| formula | system | method | computed band gap E_g [eV] | lab value |
|---|---|---|---|---|
| zinc-blende InAs | P = 4.5 GPa | HSE06 | 0.62 | InAs (F-43m) at ambient pressure: band gap = 0.36 eV |